formula	cell volume V (experimental) [Å³]
MnO2 (λ (spinel type), Fd-3m, 48 atoms per cell, Li removed by acid leaching)	519.9
AlWO4 (C2/m, Z = 4, diffraction)	234.8
Sb2S3 (Pnma, 20 atoms per cell, diffraction)	483.9
C4H8Cl3MoO2 (P-1, 36 atoms per cell, 100 K, diffraction)	435.3
C6H4O5PW (P-1, 34 atoms per cell, 103 K, diffraction)	474.4
Mn2Sb (Cu2Sb type, P4/nmm, Z = 2)	109.7
U3Ni3Sn4 (Y3Au3Sb4 type, I-43d, Z = 4, single crystal, 298 K, single-crystal X-ray diffraction)	818
CsK2YbP2O8 (P-3m1, 14 atoms per cell, 293 K, diffraction)	218.8